formula	space group	theory	bulk over shear modulus	longitudinal sound speed [km/s]	transverse sound speed [km/s]	mean sound speed [km/s]	Debye temperature [K]	minimum lattice thermal conductivity [W/(m K)]	lab value
Ni<sub>2</sub>SiO<sub>4</sub>	Fd-3m, cubic	r2SCAN+U	2.04	8.35	4.54	5.07	717	2.2	longitudinal speed of sound = 8.486 km/s (spinel, single crystal, 298 K, Hill average of single-crystal constants, Brillouin scattering), transverse speed of sound = 4.5 km/s (spinel, polycrystal, sample density 5.12 g/cm3), mean speed of sound = 4.997 km/s (measured elastic constants), Debye temperature = 708 K (single crystal, from elastic constants, mean sound speed from measured single-crystal elastic constants)